Calculated properties

Formula & Space group & System & Functional & Result & measured \\
\hline
tetragonal ordered ScAl$_{0.5}$Ga$_{0.5}$ & P4/mmm & - & SG4 & DOS within ~0.2 eV of E$_F$ 0.420 states/eV per atom; Fermi-surface average of v$_F$ 3.964 10⁵ m/s; polycrystalline shear modulus in the Voigt-Reuss-Hill approximation 39.24 GPa; polycrystalline Young's modulus (Hill) 101.4 GPa; C$_{11}$ 169.8 GPa; C$_{12}$ 0.19 GPa & - \\
(10$\bar{1}$0)-oriented trigonal Y$_3$As$_2$Bi surface & P$\bar{3}$m1 & 14.3 Å thin film & WC & DOS within ~0.2 eV of E$_F$ 0.294 states/eV per atom & - \\
trigonal W$_2$Si & P$\bar{3}$m1 & - & r2SCAN meta-GGA & DOS within ~0.2 eV of E$_F$ 0.612 states/eV per atom; Fermi-surface average of v$_F$ 6.469 10⁵ m/s; intraband plasma frequency ω$_p$ (isotropic average) 7.482 eV; intraband plasma frequency ω$_p$ (E ∥ ab) 7.002 eV; ω$_p$ ∥ c 8.359 eV; orientation-averaged ρλ product 6.577 10⁻¹⁶ Ω m² & - \\
tetragonal GaCu$_4$ & I$\bar{4}$2m & - & DFT (PBEsol) & DOS within ~0.2 eV of E$_F$ 0.379 states/eV per atom & - \\
UPdGa & P-62m & - & r2SCAN meta-GGA & DOS within ~0.2 eV of E$_F$ 0.864 states/eV per atom; spin polarization near the Fermi level 43.83 %; highest spin moment of any atom 2.277 μ_B & - \\
rhombohedral Ta$_6$C$_3$N & R3 & - & DFT-LDA & DOS within ~0.2 eV of E$_F$ 0.473 states/eV per atom & - \\
tetragonal Fe$_2$La$_2$O$_3$S$_2$ & I4/mmm & ferromagnetically ordered & MVS & DOS within ~0.2 eV of E$_F$ 0.256 states/eV per atom; spin polarization near the Fermi level -100 %; highest spin moment of any atom 3.554 μ_B & Fe2La2O3S2 (anti-Sr2MnO2Mn2Sb2 type, tetragonal, I4/mmm): ordered moment 3.3 μB (for Fe, 1.8 K, neutron powder diffraction) \\
cubic Ga$_2$CuPd & Fm$\bar{3}$m & - & DFT (PBEsol) & DOS within ~0.2 eV of E$_F$ 0.224 states/eV per atom; Fermi-surface average of v$_F$ 11.29 10⁵ m/s; C$_{11}$ 138.6 GPa; C$_{12}$ 138.8 GPa; C$_{44}$ 42.31 GPa & - \\
cubic PtRhCr$_4$ & F$\bar{4}$3m & - & r2SCAN meta-GGA & DOS within ~0.2 eV of E$_F$ 0.833 states/eV per atom & - \\
(10$\bar{1}$0)-oriented hexagonal TiHfSi surface & P$\bar{6}$2m & 12.0 Å thin film & DFT (PBEsol) & DOS within ~0.2 eV of E$_F$ 0.898 states/eV per atom & - \\
cubic Cu$_4$AgTi & F$\bar{4}$3m & +3% shear, axes [001] and [110] & DFT-LDA & DOS within ~0.2 eV of E$_F$ 0.690 states/eV per atom & - \\
rhombohedral Ga$_3$Zn$_3$Hf & R$\bar{3}$m & - & r2SCAN meta-GGA & DOS within ~0.2 eV of E$_F$ 0.254 states/eV per atom & - \\
Ir3Mg4 & R-3m & on the lattice of Ir3In4 & DFT (PBEsol) & DOS within ~0.2 eV of E$_F$ 1.008 states/eV per atom & - \\
hexagonal AlPd$_3$ & P6$_3$/mmc & - & AM05 & DOS within ~0.2 eV of E$_F$ 0.769 states/eV per atom & - \\
IrRh3 & I4/mmm & (100) surface, 7.6 Å film & DFT-LDA & DOS within ~0.2 eV of E$_F$ 1.844 states/eV per atom & - \\
cubic InCuIrTi & F$\bar{4}$3m & - & HSE06 hybrid DFT & DOS within ~0.2 eV of E$_F$ 0.616 states/eV per atom; Fermi-surface average of v$_F$ 4.053 10⁵ m/s & - \\